Calculated properties

1. BEt2Cl, 150 °C: PBE-D3 energy change for the reaction on oxide -0.35 eV, common logarithm of the selectivity for the oxide surface -3.75, log10 of the dose required to coat the hole (Pa·s) 1.35, log10 fractional coverage, slower-reacting surface -2.50
2. Sc4PbCBi in I4mm: DFT-PBEsol V/N 21 Å³ per atom
3. niningerite (MgS), at p = 5 GPa: PET-MAD-S 1.6 (machine-learned potential) V/N 17 Å³ per atom [expt.: MgS (Fm-3m) at ambient pressure: volume 17.61 Å³/atom (diffraction)]
4. TlHf2AsTe2 in P-3m1, trigonal: BEEF-vdW V/N 28 Å³ per atom
5. La2VRu3Si4 in C222, orthorhombic: a learned potential, quasi-harmonic to first order, on a structure that the potential relaxed and DFT didn't αL (directional avg., 300 K, ML potential) 7.6 ×10⁻⁶ K⁻¹, average Grüneisen parameter at room temperature from a machine-learning potential 1.39, thermal pressure coefficient αK_T at room temperature (MLIP) 2.91 MPa/K, linear thermal expansion coefficient along the a axis at room temperature from a machine-learning potential 2.1 ×10⁻⁶ K⁻¹, linear thermal expansivity parallel to b at room temperature (machine-learned force field) 18.3 ×10⁻⁶ K⁻¹, linear thermal expansion coefficient αc at room temperature calculated with a machine learning interatomic potential 2.2 ×10⁻⁶ K⁻¹
6. CaMnSSe in Cm, -0.8% uniaxial strain along [100]: PET-OMat-S (machine-learned potential) V/N 22 Å³ per atom
7. Mg3Tl in I4/mmm, tetragonal: DFT-r2SCAN formation energy from the elements 0.0 eV/atom
8. CsSn in P4_2/nmc, tetragonal, non-spin-polarized: DFT-r2SCAN V/N 49 Å³ per atom [expt.: CsSn (I41/acd): volume 45.51 Å³/atom (295 K, diffraction)]
9. TaNbP2 in P4/mmm, tetragonal: PET-OMAD-S (machine-learned potential) lowest zone-center optical phonon frequency (negative if imaginary) -189.4 cm-1
10. AcTc2Ru2Ge2 in Cmmm: PBEsol with the coupling to phonons linear specific heat coefficient 6.27 mJ/(mol K²)
11. Rb4Sr2Sb2O in I4/mmm: r2SCAN+rVV10 density ρ 4.47 g/cc, decomposition energy (negative if stable) 82 meV atom⁻¹, cohesive energy per atom 2.89 eV/atom
12. BaCu2Se2 in I4/mmm, tetragonal, S-for-Se substitution, 1 out of 10: LAK calculated largest spacing between adjacent energy levels near the Fermi level 0.719 eV, calculated energy gap between occupied and unoccupied states 0.719 eV [expt.: undoped BaCu2Se2 (Pnma): band gap 1.63 eV (diffuse reflectance)]
13. SrZrBi in I4/mmm, tetragonal, non-spin-polarized: DFT-r2SCAN incompressibility 44 GPa
14. BaRh2Ga in P6_3/mmc, hexagonal: r2SCAN+rVV10 formation energy from the elements -0.5 eV/atom
15. La4Ge3S12 in R3c, rhombohedral: an independent-particle absorption spectrum (r2SCAN+rVV10, shifted to HSE06's gap) 589 nm birefringence 0.004, 589 nm refractive index 2.67, calculated offset of the absorption edge above Eg 0.13 eV
16. HfZr2 in Cm, monoclinic, (001) surface plane: DFT-r2SCAN specific surface energy 1.9 J m⁻²
17. Mn3O5(OH) in Pmn21: r2SCAN+U density ρ 4.88 g/cc, decomposition energy (negative if stable) 28 meV atom⁻¹, electronic density of states at the Fermi level N(EF) 0.17 per eV per atom
18. MoC in R3m, rhombohedral: DFT-r2SCAN net magnetic moment μ 0.0 μB/atom
19. UTeO6 in P2_1/c, monoclinic: HSE06+D3 V/N 14 Å³ per atom
20. Cs2PbF6 in P-3m1, trigonal: DFT-HSE06 formation energy from the elements -2.5 eV/atom
21. Gd2GaAlO6 in R-3, rhombohedral: r2SCAN+rVV10 V/N 11 Å³ per atom
22. Ru2Al3 in I4/mmm, tetragonal: r2SCAN, for the best-conducting or the mean polarisation Epl of the lowest plasmon mode (best-conducting or average polarization) 1.34 eV
23. Li2TiO3 in C2/m, monoclinic, non-spin-polarized: r2SCAN+U density ρ 3.44 g/cc [expt.: Li2TiO3 (C2/c): density 3.43 g/cm³]
24. Hg2UO4 in P2/m, monoclinic: DFT-HSE06 calculated Eg (direct) 3.18 eV